First-principles data

* Sc3As2S in P-3m1: r²SCAN bulk modulus B0 94 GPa
* C12H16Cu3N16O2 in C2/m: r2SCAN+rVV10 bulk modulus B0 36 GPa
* Pb2MgWO6 (lead magnesium tungstate) in Pnma: r²SCAN bulk modulus B0 98 GPa
* CuIn3Sb2Te2 in P-4m2: r2SCAN+rVV10 bulk modulus B0 49 GPa
* La2FeIr4Sn3 in P-4m2, on the lattice of La2FeIr4Ge3: r²SCAN bulk modulus B0 244 GPa
* FeRh5Zn2 in I4/mmm: r²SCAN bulk modulus B0 216 GPa
* ordered GdGa0.125Al0.875O3 in P-1: r²SCAN bulk modulus B0 203 GPa
* Y2PdAg3 in Pmm2: r²SCAN bulk modulus B0 76 GPa
* Ba8Sn2Sb in C2/m: r²SCAN bulk modulus B0 17 GPa
* PdCu5Zn6 in Cmmm: PET-MAD-S 1.6 (machine-learned potential) bulk modulus B0 118 GPa
* YFe6Sn6 in Immm: r²SCAN bulk modulus B0 103 GPa
* Co2AlGe in Fm-3m: r²SCAN bulk modulus B0 197 GPa
* ordered Sr0.5Ca0.5Bi3 in Cmmm, ordered Cmmm structure: MACE-MPA-0 (machine-learned potential) bulk modulus B0 43 GPa
* Mg4IrZn in I4/mcm: r²SCAN bulk modulus B0 65 GPa
* Mg2SiSe4 in I-4: r2SCAN+rVV10 bulk modulus B0 38 GPa
* LuNiO3 (lutetium nickelate) in Pnma: r²SCAN bulk modulus B0 208 GPa
* rock-salt magnesium sulfide: r2SCANh bulk modulus B0 81 GPa; vs measured: bulk modulus = 78.9 GPa (powder, high-pressure equation of state)
* InAu2SbBi2 in Cm: MACE-MPA-0 (machine-learned potential) bulk modulus B0 53 GPa
* MgZr3O in Cmcm: r²SCAN bulk modulus B0 109 GPa
* SrLa5Te8 in I-4: r2SCAN+rVV10 bulk modulus B0 52 GPa
* Cu3GeTe4 in I-42m: r2SCAN+rVV10 bulk modulus B0 61 GPa
* inverse spinel magnesium gallate in Imma: r²SCAN bulk modulus B0 197 GPa; vs measured: MgGa2O4 (spinel, Fd-3m): bulk modulus = 192 GPa (single crystal, 298 K, calculated from measured stiffnesses)
* La3ScAl8 in P3m1: r²SCAN bulk modulus B0 73 GPa
* Ba2ZnSe2F2 in P-4m2: r²SCAN bulk modulus B0 53 GPa
* ZrFe4Ge6 in I-42m: r²SCAN bulk modulus B0 121 GPa
* Ba2PdGe6 in P-3m1: r²SCAN bulk modulus B0 38 GPa
* CaNbN2 in R-3m: r²SCAN bulk modulus B0 206 GPa
* Bi2BeTaVO9 in Cm: r2SCAN+rVV10 bulk modulus B0 155 GPa
* Zr2CoNiIr2Al2 in P-4m2: r²SCAN bulk modulus B0 190 GPa
* Sr2Bi2O4Se in I4/mmm: r2SCAN+rVV10 bulk modulus B0 44 GPa
* Hf4Ru5In in P4/mmm: r²SCAN bulk modulus B0 204 GPa
* Mn11Si5 in Pm-3m: r²SCAN bulk modulus B0 214 GPa